Computed values

crystal & symmetry & method & result & lab value \\
\hline
CoSi3P3 & P21, monoclinic & r²SCAN & refractive index for polarisation parallel to the b-axis 3.984; RI for light linearly polarised in the direction θ = 81° (from z), φ = 0° (from x) 4.036; RI for light linearly polarised in the direction θ = 9° (from z), φ = 180° (from x) 4.095 & - \\
AgAlS2 & P3m1, trigonal & r²SCAN & ordinary refractive index 2.543; n (E ∥ c) 2.737 & AgAlS2 (chalcopyrite, I-42d): refractive index = 2.3 \\
KCaP3O9 & P-6c2 & r²SCAN & ordinary refractive index 1.515; n (E ∥ c) 1.515 & - \\
Y2Ag2Te3S & Cm, monoclinic & r²SCAN & n (E ∥ z) 3.004; refractive index for light polarized along the a axis 3.081; refractive index for polarisation parallel to the b-axis 3.118 & - \\
LaAs3O9 & C2221, orthorhombic & r²SCAN & refractive index for light polarized along the a axis 1.764; refractive index for polarisation parallel to the b-axis 1.749; n (E ∥ c) 1.684 & - \\
Ag3AsS4 & I-42m, tetragonal & r²SCAN & ordinary refractive index 2.816; n (E ∥ c) 2.869 & - \\
CaGeTe2 & Pm & r2SCAN and r2SCAN+rVV10 & RI for light linearly polarised in the direction θ = 12° (from z), φ = 180° (from x) 3.167; RI for light linearly polarised in the direction θ = 78° (from z), φ = 0° (from x) 3.479; refractive index for polarisation parallel to the b-axis 3.975 & - \\
CdIn4P4Se & R3m, rhombohedral & r2SCAN and r2SCAN+rVV10 & ordinary refractive index 3.018; n (E ∥ c) 3.017 & - \\
Cu2Al2Se3S & C2, monoclinic & r²SCAN & refractive index for polarisation parallel to the b-axis 2.591 & - \\
LaBiV2O8 & I-4m2, tetragonal & r²SCAN & ordinary refractive index 2.050; n (E ∥ c) 2.320 & - \\
MgSiP2 & Pna21, orthorhombic & r²SCAN & refractive index for light polarized along the a axis 2.789; refractive index for polarisation parallel to the b-axis 2.734; n (E ∥ c) 2.792 & - \\
Mg3CrN4 & Pmn21 & r²SCAN & refractive index for light polarized along the a axis 2.368; refractive index for polarisation parallel to the b-axis 2.281; n (E ∥ c) 2.343 & - \\
MgZnSe2 & R3m, rhombohedral & r²SCAN & ordinary refractive index 2.308; n (E ∥ c) 2.265 & - \\
AlPO4 & P6222, hexagonal & r²SCAN & ordinary refractive index 1.479; n (E ∥ c) 1.486 & AlPO4 (P3221): refractive index = 1.5235 (at 589 nm, in the basal plane, mineralogical optical data); AlPO4 (berlinite, P3121): refractive index = 1.529 (at 589 nm, along c) \\
BaSr3Bi2O & I4mm & r²SCAN & ordinary refractive index 2.914; n (E ∥ c) 2.783 & - \\
YAgSeS & P21, monoclinic & r²SCAN & RI for light linearly polarised in the direction θ = 86° (from z), φ = 0° (from x) 2.637; RI for light linearly polarised in the direction θ = 4° (from z), φ = 180° (from x) 2.758; refractive index for polarisation parallel to the b-axis 2.766 & - \\